Calculated properties

TiPt12Sn3 (P4/mmm), Zn(Sn) defect (site 1 of 2), 1 in 6 by DFT (PBEsol) -> DOS near EF (about ±0.4 eV) 0.424 states/eV per atom
Ba11Bi10 (I4/mmm) by r2SCAN+rVV10 -> electronic DOS at the Fermi energy 0.20 per eV per atom
ZnMn4N3 (P63/mmc) by r2SCAN meta-GGA -> max. atomic-sphere spin moment ms 3.22 Bohr magnetons, energy of the most stable non-altermagnetic spin configuration with respect to the most stable altermagnetic one -173 meV per magnetic atom
InTe (R-3m) by r2SCAN + SOC (remark: The undoped crystal's own electrons and holes change the coefficient by 10 μV/K or more up to 10¹⁸ per cm³ at 600 K and up to 10¹⁹ at 900 K, and the second set's often at heavier doping and lower temperature too. Those values hang on the gap, and on giving electrons and holes the same relaxation time. r2SCAN usually makes a gap too narrow. HSE06 gives these bands a gap of 0.84 eV) -> intrinsic Seebeck coefficient at 300 K 59 uV/K, intrinsic Seebeck coefficient at 900 K -63 uV/K
A15 V3Ir (Pm-3n), +2.4% biaxial strain in the (111) plane by r2SCAN+D3(BJ) -> atomic volume 14 A^3/atom [experiment: unstrained V3Ir (Pm-3n): volume = 13.70 Å³/atom (diffraction)]
Ta4Nb5Rh2 (C2/m) by r2SCAN meta-GGA -> reflectance at a wavelength of 450 nm 57 %, reflectance at a wavelength of 550 nm 65 %, reflectance at a wavelength of 633 nm 67 %, reflectance at a wavelength of 650 nm 67 %
Pt3Al (Pm-3m) by PET-MAD-S 1.6 (machine-learned potential) (remark: without LO-TO splitting) -> maximum zone-center phonon frequency (no LO-TO splitting) 211 cm^-1
ThWO4(TeO3) (P21/c) by r2SCAN meta-GGA -> average electron effective mass 2.30 m_e
Ni5Zn2GeB2 (P4/mbm) by r2SCAN meta-GGA -> interband ε2 at 0.5 eV 85, interband ε2 at 0.75 eV 48, interband ε2 at 1 eV 43, interband ε2 at 1.25 eV 27, interband ε2 at 1.5 eV 19, interband ε2 at 2 eV 14
Li7In2 (P-3m1) by r2SCAN meta-GGA -> atomic volume 18 A^3/atom
CaSbAsO6 (P-31c), conduction electrons by HSE06 + SOC -> highest power factor normalised by the relaxation time at 300 K 2.8 ×10¹⁰ W/(m K² s), highest power factor normalised by the relaxation time at 600 K 7.7 ×10¹⁰ W/(m K² s), highest power factor normalised by the relaxation time at 900 K 14 ×10¹⁰ W/(m K² s)
MgTi3Ni4 (R-3m) by r2SCAN meta-GGA -> reflectance at a wavelength of 450 nm 49 %, reflectance at a wavelength of 550 nm 46 %, reflectance at a wavelength of 633 nm 41 %, reflectance at a wavelength of 650 nm 40 %